DFT results

Compound, Space group, Case, Method, Remark, Result, experiment
C5H9NO4, Ibam, -, r²SCAN+rVV10, -, V/N 9 A^3/atom, "volume 9.44 Å³/atom (295 K, diffraction)"
BaRhZn2In, P4/mmm, -, DFT (r2SCAN), -, imaginary part of the interband dielectric function at 3 eV 12; imaginary part of the interband dielectric function at 5 eV 6.5, -
Ba2As2TeO9, P-1, -, DFT (r2SCAN), -, bulk modulus K 48 GPa, -
Zn2Co3Ti, Cmmm, -, DFT (r2SCAN), -, Co–Zn nearest-neighbor distance 2.48 Å; Ti–Co nearest-neighbor distance 2.49 Å, -
AgCuHgSnS4, I-4, -, HSE06 + SOC, -, undoped electrical conductivity over relaxation time along the a axis at 600 K 0.0043 ×10¹⁸ per Ω m s; undoped electrical conductivity over relaxation time along the a axis at 900 K 0.085 ×10¹⁸ per Ω m s; c-axis electrical conductivity per relaxation time σ/τ of the undoped material at 600 K 0.0046 ×10¹⁸ per Ω m s; c-axis electrical conductivity per relaxation time σ/τ of the undoped material at 900 K 0.089 ×10¹⁸ per Ω m s, -
ZnRuNb6, I4/mmm, -, DFT (r2SCAN), -, "optical dielectric constant (real part, 633 nm) -5.6; ε2 at 633 nm 30", -
SnNp3Rb3Se8, P2/m, -, r²SCAN+rVV10, -, Np 6d contribution to N(EF) in states per eV per Np atom 0.075; Np 5f contribution to N(EF) in states per eV per Np atom 0.52; Sn 5s contribution to N(EF) in states per eV per Sn atom 0.16; Sn 5p contribution to N(EF) in states per eV per Sn atom 0.014; Se 4p contribution to N(EF) in states per eV per Se atom 0.11, -
Mo2La3O10, P1, -, GW (G0W0@r²SCAN), -, energy separation between the spin-up and spin-down conduction band minima 0.09 eV; quasiparticle residue at the top of the valence band 0.72; quasiparticle weight at the conduction band minimum 0.75, -
MgAl2O4 (magnesium aluminate), Cmcm, vacancy on the Al sublattice (V_Al), hybrid DFT (HSE06), -, (2-/3-) charge transition level above the VBM 1.97 eV; (2-/3-) charge transition level below the CBM 5.15 eV, -
Ni2IrPtSi2, P3m1, -, DFT (r2SCAN), -, ab-plane electron-phonon resistivity at 300 K 10.45 μΩ·cm; phonon contribution to the c-axis resistivity at 300 K 14.21 μΩ·cm; e-ph coupling constant 0.185; electron mean free path λ (300 K) 14.17 nm, -
Ga4GeSb2Te, I-42m, -, DFT (r2SCAN), -, "lowest zone-centre optic mode frequency (negative when imaginary) 59.77 1/cm; mean κ_lat (T = 300 K) 12.85 W/m-K; phonon thermal conductivity perpendicular to the c-axis at 300 K 13.07 W/m-K; phonon thermal conductivity along the c-axis at 300 K 12.40 W/m-K; κl,avg (300 K, no isotope scattering) 13.15 W/m-K", -
antifluorite magnesium germanide, Fm-3m, interstitial C (C_i), DFT (r2SCAN), may include the filling of a band, E_bind (single C interstitial) -3.22 eV, -